Calculated properties

## triclinic sodium orthogermanate (Na₄GeO₄) (P1̄)
r2SCAN meta-GGA results
sodium phonon band centre: 208 1/cm
germanium phonon band centre: 293 1/cm
oxygen phonon band centre: 410 1/cm

## groatite (NaCaMn₂(HPO₄)₂(PO₄)), (101̄) face, outermost layer O (out of MnPO₂), subsurface O, MnPO (out of MnPO₂) and O
r2SCAN+U results
outward displacement of the outermost O atoms relative to the slab centre: -0.27 angstrom

## Ti5Rh6Zn (Immm)
r2SCAN meta-GGA results
interband ε_2 averaged over 800–2500 nm: 34

## rhombohedral K₅CuSb₂ (R3̄m), free carriers (electrons)
HSE06 + SOC results
peak relaxation-time-normalized power factor at 300 K with S at least 100 μV K⁻¹ in absolute value: 1.8 ×10¹⁰ W/(m K² s)
peak relaxation-time-normalized power factor at 600 K with S at least 100 μV K⁻¹ in absolute value: 26 ×10¹⁰ W/(m K² s)

## orthorhombic InAl₄P₂As₃ (Imm2), (100) face, 6.0 Å slab
optB86b-vdW results
E_vac − E_CBM: 5.08 eV

## cubic Al₃B₂ (Pn3̄m)
r2SCAN meta-GGA results
density ρ: 2.52 g/cc
signed distance to the hull of all other phases (positive above): 313 meV per atom
cohesion energy: 4.36 eV per atom
N(E_F): 0.32 per eV per atom

## monoclinic Ta₂PdS₆ (C2/m)
HSE06 hybrid DFT results
calculated bandgap energy: 0.31 eV
measured: Ta2PdS6 (C2/m): band gap 0.82 eV (nanostructure, 3 layers)

## cubic CaMgNi₄ (F4̄3m), (210) face
r2SCAN meta-GGA results
specific surface energy: 1.58 J/m^2

## C12H16CaK2N12O16 (C2/m), F on O's site, site 4i at 0.11 0 0.33, in equilibrium with the phases into which the crystal would decompose
r2SCAN+rVV10 with HSE06 band edges results
formation energy ΔE_f with the Fermi level at the center of the bandgap: 0.52 eV

## BiZn2O2(PO4) (Pnma), at 300 K
r2SCAN meta-GGA results
phonon thermal conductivity (κ_ph): 2.7 W/mK
κ_lat without phonon-isotope scattering: 2.7 W/mK
κ_lat (grain size 100 nm): 2.1 W/mK
lattice thermal diffusivity α_L: 1.1 mm²/s
C_V: 2.49 MJ/(m³ K)
heat-capacity-weighted anharmonic linewidth (% of frequency): 3.9

## Heusler Co₂MnGa, uniaxial [110] strain of +1.6%, laterally clamped
DFT (PBEsol) results
lowest zone-center optical phonon frequency (negative if imaginary): 220.0 1/cm

## orthorhombic CaCuO₂ (Cmmm)
r2SCAN+U results
average volume per atom: 11.8 Å³/atom

## Mn2RhPd (Cmmm)
r2SCAN meta-GGA results
modulus of rigidity: 71.0 GPa
Young's modulus E: 185 GPa
Poisson's ratio σ: 0.30
density ρ: 9.27 g/cc
modulus of hydrostatic compression: 153 GPa
A_U: 1.8

## monoclinic Ni(BF₄)F (C2/c)
HSE06 hybrid DFT results
high-frequency dielectric constant: 2.00
refr. index: 1.41
Δn: 0.041
R (below E_g): 0.029
electronic polarizability volume: 4.83 Å³ per formula unit

## rhombohedral ordered Mg₀.₅Zn₀.₅Se (R3m), Seᵢ center, at the defect's most favorable μ limit
r2SCAN+rVV10 with HSE06 band edges results
formation energy in the +2 charge state with the Fermi level at the valence band maximum: 1.07 eV
formation energy in the +1 charge state with the Fermi level at the valence band maximum: 1.15 eV
formation energy in the 0 charge state with the Fermi level at the valence band maximum: 1.68 eV
formation energy in the -1 charge state with the Fermi level at the valence band maximum: 4.56 eV
formation energy in the -2 charge state with the Fermi level at the valence band maximum: 7.31 eV

## rhombohedral Mg₂Ni₃As (R3̄m)
optB88-vdW results
formation energy from the elements: -0.38 eV per atom

## hexagonal ordered Ge₁.₅Si₁.₅N₄ (P6̄), C(Ge) center, substituted fraction x = 1/6
TASK results
median optical excitation energy: 11.11 eV

## orthorhombic Ru₃CuGa₄ (Pmmm)
r2SCAN meta-GGA results
ħω_p (intraband, unscreened): 4.30 eV
minimum Drude plasma frequency over polarization directions: 3.52 eV
energy of the lowest plasmon mode: 19.44 eV
α_s (opaque sample): 47 %
light transmittance τ_v of a 10 nm layer: 25 %
width of the hyperbolic region: 0.00 eV

## cubic Bi₃Al₅O₁₂ (Ia3̄d), N(O) center
r2SCAN with HSE06 band edges results
remark: further charges may be stable
number of unpaired electrons (q = 0): 1
number of unpaired electrons (q = -1): 0.00

## Y₂SiO₅(201̄) [C2/c] covered by Zr₃Al₃C₅(0001) [P6₃/mmc]
r2SCAN+rVV10 results
remark: this method failed a lab check: work of separation
work of separation W_sep: 1.51 J/m^2

## orthorhombic Ca₂Ag₄Al₅ (Fmmm), Cd(Al) center (site 3 of 3), substituted fraction x = 1/15
r2SCAN meta-GGA results
lattice parameter along the a axis: 5.505 angstrom
unit cell dimension b: 9.392 angstrom
lattice parameter c: 17.38 angstrom
avg. dopant–NN distance (6 neighbors): 2.755 angstrom
atomic volume change ΔΩ/Ω_0: 0.853 %

## Nb(100) [Im3̄m]/Ba₄As₂O(001) [I4/mmm] interface
r2SCAN+rVV10 with HSE06 band edges results
remark: this method failed a lab check: a barrier's change between two metals on one substrate
electron Schottky barrier: -0.06 eV
hole Schottky barrier: 1.20 eV

## Co2ZnGe (Fm-3m), (110) surface, slab: large
RPBE results
adsorption energy of atomic hydrogen at the GGA-RPBE level: -0.54 eV
adsorption energy of atomic sulfur at the GGA-RPBE level: -1.47 eV
ΔE_H* − ΔE_S* (RPBE): 0.93 eV

## orthorhombic Mn₄Pt₂CuAg (C222), biaxially strained by +3% in the (001) plane
PET-OMat-S (machine-learned potential) results
ΔE vs. the undeformed cell: 17.75 meV per atom
mean biaxial stress (tension positive): 6.151 GPa

## W(110) [Im3̄m] covered by ThIr₅(101̄0) [P6/mmm]
r2SCAN+rVV10 results
work of separation W_sep: 5.44 J/m^2
minimum distance across the interface d_min: 2.54 angstrom
interfacial contact potential: 0.689 eV

## Na2FeN2 (Ibam), double counting: following, bands: r2scan, kelvin: 600
r2SCAN+DMFT at 600 K results
minimum of the magnetic-ion character at the VBM and at the CBM (DMFT, 0 if gapless or if the gap is set by a wide band): 0.00 %

## kesterite silver zinc tin sulfide
r2SCAN+D3(BJ)-ATM results
lowest zone-center optical phonon frequency (negative if imaginary): 29.77 1/cm

## orthorhombic CaRh₃Si₂ (Imma)
r2SCAN meta-GGA results
3d-projected local density of states at the Fermi level per eV per calcium atom: 0.13
4d-projected local density of states at the Fermi level per eV per rhodium atom: 0.37
3p-projected local density of states at the Fermi level per eV per silicon atom: 0.26

## trigonal yttrium fluoride (YF₃) (P3̄c1), Hf(Y) center
r2SCAN with HSE06 band edges results
remark: further charges may be stable
(+1/0) thermodynamic transition level above the valence band edge: 8.13 eV
donor ionization energy (+1/0): 1.89 eV
(0/-2) thermodynamic transition level above the valence band edge: 8.58 eV
(0/-2) thermodynamic transition level below the conduction band edge: 1.44 eV
(-2/-3) thermodynamic transition level above the valence band edge: 8.90 eV
(-2/-3) thermodynamic transition level below the conduction band edge: 1.12 eV

## orthorhombic manganese diphosphide (MnP₂) (Pnnm)
r2SCAN meta-GGA results
net spin moment: 0.00 Bohr magnetons per atom

## perovskite sodium magnesium hydride, free carriers (electrons)
HSE06 + SOC results
thermopower S with 1e+18 carriers/cm³ at 900 K: -640 μV/K
thermopower S with 1e+19 carriers/cm³ at 900 K: -444 μV/K
thermopower S with 1e+20 carriers/cm³ at 900 K: -265 μV/K
thermopower S with 1e+21 carriers/cm³ at 900 K: -146 μV/K

## tetragonal samarium oxychloride (SmOCl) (P4/nmm), calculated at 600 K
r2SCAN meta-GGA results
heat-carrier mean free path (median): 4.3 nm
median velocity of the phonons responsible for heat conduction: 2.6 km s⁻¹
median τ of heat-carrying phonons: 2.0 ps